Zr3Te2Se (No. 155) by PET-OMat-S (machine-learned potential) (remark: without LO-TO splitting) → highest Γ-point phonon frequency 229 cm⁻¹
Hf3MoRu2 (P4/mmm) by PBEsol (remark: without LO-TO splitting) → highest Γ-point phonon frequency 220 cm⁻¹
RbEr2Cu3S5 (No. 63) by r2SCAN (remark: without LO-TO splitting) → highest Γ-point phonon frequency 349 cm⁻¹
WC-type MoN (No. 187), +1.5% shear strain between [1-100] and [11-20] by HSE06 (remark: without LO-TO splitting) → highest Γ-point phonon frequency 523 cm⁻¹
Lu3Y13O24 (C2) by r2SCAN (remark: without LO-TO splitting) → highest Γ-point phonon frequency 597 cm⁻¹
LiNbO3-type ZnTiO3 (No. 161), -4.5% uniaxial strain along [0001] by r2SCAN+D3(BJ)-ATM (remark: without LO-TO splitting) → highest Γ-point phonon frequency 797 cm⁻¹
ScVO4 (No. 63) by SevenNet-0+D3(BJ) (machine-learned potential) (remark: without LO-TO splitting) → highest Γ-point phonon frequency 904 cm⁻¹; vs experiment: ScVO4 (I41/a): highest zone-centre phonon 826.1 cm⁻¹ (powder, Raman)
TiPdZn2 (F-43m) by PBEsol (remark: without LO-TO splitting) → highest Γ-point phonon frequency 247 cm⁻¹
Al3PBiSb (No. 156) by PET-OMAD-S (machine-learned potential) (remark: without LO-TO splitting) → highest Γ-point phonon frequency 419 cm⁻¹
Sb2Te5 (No. 12) by r2SCAN+rVV10 (remark: without LO-TO splitting) → highest Γ-point phonon frequency 185 cm⁻¹
Ag3SnCl2F6 (No. 12) by r2SCAN (remark: without LO-TO splitting) → highest Γ-point phonon frequency 553 cm⁻¹
CoNiGeSi3 (R3m), -0.8% uniaxial strain along [0001] by PBEsol (remark: without LO-TO splitting) → highest Γ-point phonon frequency 382 cm⁻¹